First-principles data

With HSE06, we obtain for LiBAs (P-3m1) a theoretical minimum direct band gap of 1.49 eV.

Calculations on InSr2Se4 (P-1) with r²SCAN+rVV10 yield a theoretical minimum direct band gap of 1.19 eV.

With HSE06, we obtain for NpScO4 (Cmmm) a theoretical minimum direct band gap of 3.27 eV.

With HSE06, we obtain for BaSi2S5 (Fd-3m) a theoretical minimum direct band gap of 3.76 eV and a theoretical band gap in the presence of spin-orbit coupling of 3.69 eV.

With HSE06, we obtain for CdI (P-3m1) a theoretical minimum direct band gap of 2.55 eV, a theoretical band gap in the presence of spin-orbit coupling of 2.41 eV and a theoretical Eg^dir (with SOC) of 2.41 eV.

Calculations on KAgZnCl4 (P21/m) with HSE06 yield a theoretical minimum direct band gap of 4.73 eV and a theoretical band gap in the presence of spin-orbit coupling of 4.66 eV.

Calculations on Sr2GeSe2S2 (Ama2) with HSE06 yield a theoretical minimum direct band gap of 3.19 eV.

With HSE06, we obtain for NH4SbF6 (C2/c) a theoretical minimum direct band gap of 7.69 eV, a theoretical band gap in the presence of spin-orbit coupling of 7.67 eV and a theoretical Eg^dir (with SOC) of 7.68 eV.

With HSE06, we obtain for SnGe4O9 (C2) a theoretical minimum direct band gap of 4.79 eV, a theoretical band gap in the presence of spin-orbit coupling of 4.63 eV and a theoretical Eg^dir (with SOC) of 4.76 eV.

Calculations on Al3Y4Sr4Ba4SiO17N2F (Cm) with HSE06 yield a theoretical minimum direct band gap of 3.77 eV and a theoretical band gap in the presence of spin-orbit coupling of 3.75 eV.

Calculations on InZnTlS3 (P2_1/m) with HSE06 yield a theoretical minimum direct band gap of 2.55 eV, a theoretical band gap in the presence of spin-orbit coupling of 2.08 eV and a theoretical Eg^dir (with SOC) of 2.48 eV.

With HSE06, we obtain for Sc2Rb2Sb2O (I4/mmm) a theoretical minimum direct band gap of 0.51 eV, a theoretical band gap in the presence of spin-orbit coupling of 0.30 eV and a theoretical Eg^dir (with SOC) of 0.30 eV.

Calculations on C5H6AgN3O3 (P1) with HSE06 yield a theoretical minimum direct band gap of 3.64 eV and a theoretical band gap in the presence of spin-orbit coupling of 3.62 eV.

With HSE06, we obtain for strontium sulfate (P2_1/c) a theoretical minimum direct band gap of 8.02 eV.

With HSE06, we obtain for Mn3WO6 (R3) a theoretical minimum direct band gap of 3.11 eV and a theoretical band gap in the presence of spin-orbit coupling of 2.96 eV.

With r2SCAN, we obtain for UK2As2O9 (Pmmn) a theoretical minimum direct band gap of 2.83 eV and a theoretical band gap in the presence of spin-orbit coupling of 2.56 eV.

With HSE06, we obtain for OsLi5O5 (C2/m) a theoretical minimum direct band gap of 2.73 eV.

Calculations on Pb2CuO2H2Cl3 (I4_1/acd) with HSE06 yield a theoretical minimum direct band gap of 3.25 eV, a theoretical band gap in the presence of spin-orbit coupling of 2.89 eV and a theoretical Eg^dir (with SOC) of 2.89 eV.

Calculations on barium triselenide (Pc) with r²SCAN+rVV10 yield a theoretical minimum direct band gap of 0.95 eV. Measurements on BaSe3 (P-421m) find a smallest direct gap of 1.7 eV (powder, optical absorption edge).

Calculations on Be2MgSe3 (Imm2) with HSE06 yield a theoretical minimum direct band gap of 3.60 eV.

Calculations on CuZnV2O6 (P-1) with r²SCAN+U yield a theoretical minimum direct band gap of 0.71 eV.

Calculations on ErCaKCl6 (P-31c) with HSE06 (remark: 4f levels left out) yield a theoretical minimum direct band gap of 6.97 eV.

With r2SCAN, we obtain for PbScRb (P4/nmm) a theoretical minimum direct band gap of 0.88 eV and a theoretical band gap in the presence of spin-orbit coupling of 0.60 eV.

With HSE06, we obtain for C16H18CuN4O12 (P-1) a theoretical minimum direct band gap of 3.32 eV.